DFT results

crystal, space group, system, method, remark, result, measured
Pb5(PO4)3Cl, P63/m, -, DFT (r2SCAN), -, energy of cohesion 4.88 eV atom⁻¹, -
In2TeSe, P-6m2, -, G0W0@r²SCAN (with r²SCAN's spin-orbit coupling added), -, smallest direct bandgap in single-shot GW (G₀W₀) with spin–orbit effects 0.80 eV; theoretical G0W0+SOC direct–fundamental gap difference 0.00 eV, -
Zr2InAl, I4/mmm, "(100) surface, 8.6 Å film", PET-OMat-S (machine-learned potential), -, surface energy σ 1.3 J m⁻², -
C13H9BF2N2O, "Cc, No. 9", -, r²SCAN+rVV10, -, elastic modulus c44 5.9 GPa; elastic modulus c55 10.0 GPa; elastic modulus c66 8.3 GPa; elastic modulus c15 7.7 GPa; elastic modulus c25 0.8 GPa; elastic modulus c35 5.5 GPa, -
BaSn2O3, "Pnna, No. 52", -, DFT (r2SCAN), -, 5p orbital population per Ba atom (occupied states) 5.9; occupied Ba 5p band centre relative to the VBM -12.64 eV; 5s orbital population per Sn atom (occupied states) 1.4; occupied Sn 5s band centre relative to the VBM -5.41 eV; 5p orbital population per Sn atom (occupied states) 1.4; occupied Sn 5p band centre relative to the VBM -3.46 eV, -
Ag(001)–SnO2(100) interface, -, -, r²SCAN+rVV10, this method failed a lab check: a work of adhesion's change between two substrates, "reversible work per unit area to separate the interface into two free surfaces 0.99 J m⁻²; effective work of adhesion min(W_sep, 2γ_metal) 0.99 J m⁻²; equilibrium wetting angle θ_eq 104 deg", -
thortveitite-type scandium pyrogermanate, "C2/m, No. 12", "interstitial H atom, at the allowed chemical potentials that minimize its formation energy", r²SCAN with HSE06 band edges, "The perfect crystal gains by a distortion that a defect or a carrier set off in another calculation, so it is probably unstable at 0 K, and these numbers are for the undistorted form", energy of formation for net charge +1 with the electron chemical potential at the VBM -2.80 eV; energy of formation for net charge -1 with the electron chemical potential at the VBM 5.72 eV, -
RbTlPSe4, "P2_1/m, No. 11", -, r²SCAN+rVV10, -, 4p orbital population per Se atom (occupied states) 4.5; barycentre of the filled part of the Se 4p band referenced to the Fermi energy -1.89 eV, -
HfTa2Cr8Al, "P3m1, No. 156", "substitutional Zr on the Ta site (next to 12 Cr, 3 Hf and 1 Ta), 1 out of 6", hybrid DFT (HSE06), -, energy of substitution 0.7 eV, -
PdCuBiO, "P4/nmm, No. 129", -, MACE-MPA-0 (machine-learned potential), -, bulk modulus 59 GPa, -
SrPt2GeAl, "I-4m2, No. 119", -, rev-vdW-DF2, -, ΔE_f -0.9 eV atom⁻¹, -
La4PtTe2Se, "P2/m, No. 10", -, r²SCAN+rVV10, "metallic, and in good metals electrons carry most of the heat", Pugh ratio (K/G) 2.24; longitudinal wave velocity 3.70 km s⁻¹; transverse speed of sound 1.96 km s⁻¹; mean acoustic wave velocity 2.19 km s⁻¹; Θ_D 208 K; amorphous limit of the lattice thermal conductivity 0.43 W/mK, -
Ag2PSe3, P212121, "I on Se's site, site 4a at 0.21 0.88 0.74", r²SCAN with HSE06 band edges, -, PL band width W(300 K) for hole capture by the -1 state 0.27 eV, -
B19 TiPt, Pmma, "+2% biaxial strain in the (001) plane, other dimensions held", hybrid DFT (HSE06), -, theoretical band gap E_g 0.0 eV, -
dicalcium stannide (Ca2Sn), "Pnma, No. 62", -, r²SCAN + spin-orbit coupling, "The undoped crystal's own electrons and holes change the coefficient by 10 μV/K or more up to 10¹⁹ per cm³ at 600 K and up to 10²⁰ at 900 K, and the second set's often at heavier doping and lower temperature too. Those values, of which some even have their sign reversed, hang on the gap, and on giving electrons and holes the same relaxation time. r2SCAN usually makes a gap too narrow. HSE06 gives these bands a gap of 0.37 eV", intrinsic Seebeck coefficient along the c axis at room temperature -177 μV/K; intrinsic Seebeck coefficient along the c axis at 600 K -205 μV/K; intrinsic Seebeck coefficient along the c axis at 900 K -174 μV/K, -
MnNiRhSn, F-43m, -, r²SCAN + spin-orbit coupling, -, μ₀M_spin 0.99 T, "MnNiRhSn (L2_1 Heusler, Fm-3m): saturation moment per atom 1.01 μB"
WVTe4, Cm, -, SevenNet-0 (machine-learned potential), doubtful: it includes the strain energy of another functional's geometry, ΔE_f -0.3 eV atom⁻¹, -
Ti3Ni4, "R-3, No. 148", -, DFT (r2SCAN), -, bulk modulus 181 GPa, -
rock-salt calcium telluride, -, -, r²SCAN+rVV10, -, vibrational free energy F_vib at T = 50 K 23 meV per atom; vibrational free energy F_vib at T = 100 K 17 meV per atom; vibrational free energy F_vib at T = 200 K -7 meV per atom; vibrational free energy F_vib at T = 298 K -44 meV per atom; vibrational free energy F_vib at T = 600 K -198 meV per atom; vibrational free energy F_vib at T = 1000 K -463 meV per atom, -
In4NPAs2, "P-42m, No. 111", -, GFN1-xTB (tight binding), without LO-TO splitting, highest Γ-point phonon frequency 376 cm⁻¹, -
KNaMnO2, "Cccm, No. 66", -, hybrid DFT (HSE06), -, electronic dielectric constant 3.10; index of refraction 1.76; birefringence 0.057; reflectance R (hν < E_g) 0.076; electronic polarisability 7.60 Å³ per formula unit, -
"BaZrO3–BiYO3 heterointerface, (001) orientation, at the in-plane lattice constant of LaInO3", -, -, a dielectric-dependent hybrid + spin-orbit coupling, -, E_v(BaZrO3) - E_v(BiYO3) -1.40 eV; theoretical E_g(BaZrO3) 5.27 eV; theoretical E_g(BiYO3) 3.60 eV, -
"cubic CuBr(100) deposited on tetragonal InGaP2(001) [zincblende (100)], fit 4", -, -, r²SCAN+rVV10, -, minimum distance across the interface 2.16 Å, -
alpha-SrSiO3, C2/c, -, revPBE+D3, -, cell volume per atom 15 A^3/atom, "volume 14.87 Å³/atom (293 K, diffraction)"